Formula & Space group & Functional & Result & experiment \\
\hline
CuCrO2 & Cmcm & PBEsol & highest spin magnetic moment among all atomic sites 2.394 μ_B & CuCrO2 (R-3m): ordered moment = 2.8 μB (single crystal, for Cr, 5 K, neutron diffraction) \\
chalcopyrite BeSiN$_{2}$ & - & r²SCAN & softest optical mode frequency at q = 0 (negative if unstable) 456.9 cm^-1 & - \\